Simulation summary

## Sr4HgTl3 [I4/mmm]
r2SCAN results
Re(ε) at 633 nm: -10
absorptive part ε2 of the complex permittivity for 633 nm light: 6.9

## Zn2SbI [I-42d]
AMSET without the carriers' screening of phonons (r2SCAN's bands fitted to HSE06's, with spin-orbit coupling) results
n-type Seebeck coefficient S (10¹⁹ cm⁻³, 900 K, AMSET): -207 uV/K
polar optical phonon scattering rate of electrons in the pure crystal at 900 K: 170.0 per ps
polar optical phonon (POP) fraction of intrinsic electron scattering at 900 K: 93 %
electrical conductivity at an electron concentration of 10¹⁹ cm⁻³ and 900 K (AMSET): 80 S/cm

## ZrSeS [P3m1]
r2SCAN+rVV10 results
V/N: 24 Å^3/atom

## Ag2TaBr8 [P2/m]
r2SCAN+rVV10 results
R(450 nm): 19 %
R(550 nm): 23 %
R(633 nm): 23 %
R(650 nm): 23 %

## PdAuBi [I4mm]
HSE06 results
calculated energy gap including spin-orbit interaction: 0.00 eV

## ErBi2O4I [P4/mmm], electrons as charge carriers
r2SCAN with spin–orbit coupling results
S (600 K, doping 1e+18 cm⁻³): -420 uV/K
S (600 K, doping 1e+19 cm⁻³): -229 uV/K
S (600 K, doping 1e+20 cm⁻³): -79 uV/K

## amorphous Fe-Co-B (15 at.% Co and 13 at.% B, balance Fe)
r2SCAN results
remark: a learned potential made the glass
dens.: 7.62 g/cm³

## Rb4ThMo4O16 [C2/c], N on O's site, site 8f at 0.06 0.44 0.37, in the growth that favours it most
r2SCAN with HSE06 band edges results
remark: further charges may be stable
defect formation energy E^f for a mid-gap Fermi level: 2.94 eV

## amorphous In-Si-O (cation ratio In:Si = 70:30)
r2SCAN with HSE06's shift results
remark: a learned potential made the glass
n(633 nm): 1.897

## Li2MoBr6 [R-3]
r2SCAN+U+rVV10 results
4d orbital population per Mo atom (occupied states): 4.5
mean energy of the filled molybdenum 4d states measured from the valence band edge: -3.07 eV
4p orbital population per Br atom (occupied states): 5.4
mean energy of the filled bromine 4p states measured from the valence band edge: -1.83 eV

## Cu2O [Pn-3m], (221) surface
r2SCAN results
γ_surf: 1.0 J/m²

## LaAu2InGe [P4/nmm]
r2SCAN results
In quadrupolar coupling constant CQ (absolute value): 105 MHz
position of the highest-frequency peak in the indium NQR spectrum: 17.5 MHz
germanium electric field gradient (Vzz): 1.95 ×10²¹ V/m²
quadrupole asymmetry parameter for germanium: 0.00
Ge quadrupolar coupling constant CQ (absolute value): 9.25 MHz
position of the highest-frequency peak in the germanium NQR spectrum: 1.54 MHz

## Zr2PdPtAl2 [P-6m2]
r2SCAN results
σ_abs/V for a small spherical nanoparticle in water at λ = 400–700 nm: 15 μm²/μm³
σ_abs/V for a small spherical nanoparticle in water at λ = 700–1350 nm: 4.7 μm²/μm³

## CuPS4 [C2/c]
r2SCAN+rVV10 results
ΔHf: -0.2 eV atom⁻¹

## NbOCl3 (niobium oxytrichloride) [P42/mnm]
r2SCAN+rVV10 results
in-plane electron effective mass m*ab: 11 m₀
electron effective mass me* along the c direction: 0.45 m₀

## CaPt2Si4 [Pnma]
r2SCAN results
colour parameter L*: 76
CIELAB red-green coordinate a*: 0.00
CIE b*: 0.00
CIE 1976 a,b chroma: 0.00

## TaRhAl2 [P4/mmm]
r2SCAN results
aluminum electric field gradient (Vzz): -1.16 ×10²¹ V/m²
quadrupole asymmetry parameter for aluminum: 0.00
Al quadrupolar coupling constant CQ (absolute value): 4.11 MHz
position of the highest-frequency peak in the aluminum NQR spectrum: 1.23 MHz

## MgMoO4 [I41/amd]
DD-r2SCANH results
calculated bandgap energy: 6.6 eV
experiment: MgMoO4 (C2/m): band gap 4.97 eV (single crystal, optical absorption edge)

## LaFe2Al3 [Cmcm]
r2SCAN results
average La Bader charge: 1.33 e
average Fe Bader charge: -1.49 e
average Al Bader charge: 0.55 e

## Li3Pb [Fm-3m], at 3 GPa
r2SCAN+D3(BJ) results
density of states within about 0.2 eV of the Fermi energy: 0.277 states/eV per atom
average band velocity magnitude at EF: 9.323 10⁵ m/s

## amorphous Si4N2O5, substitutional Hf impurity at the Si site
HSE06 results
remark: this method missed its lab check in oxides; a learned potential made the glass; HSE06 spreads holes too much in silica; only 3 of 6 sites gave a value; often inside a band
spread (1σ) across sites of the vertical defect level above Ev for charge 0 to -1: 0.42 eV

## La9Sn3N2 [P-3m1]
r2SCAN results
remark: metallic, and in good metals electrons carry most of the heat
B/G: 2.51
longitudinal sound velocity: 3.49 km/s
vt: 1.78 km/s
average sound velocity: 1.99 km/s
Debye temperature: 194 K
minimum lattice thermal conductivity: 0.42 W m⁻¹ K⁻¹

## Cu3As (tricopper arsenide) [Pm-3m]
r2SCAN results
copper electric field gradient (Vzz): -1.56 ×10²¹ V/m²
quadrupole asymmetry parameter for copper: 0.00
Cu quadrupolar coupling constant CQ (absolute value): 8.32 MHz
position of the highest-frequency peak in the copper NQR spectrum: 4.16 MHz
arsenic electric field gradient (Vzz): 0.00 ×10²¹ V/m²

## LaRu2CP [Cmcm]
r2SCAN results
bulk resistivity times mean free path along the axis where the product is largest: 45.6 ×10⁻¹⁶ Ω m²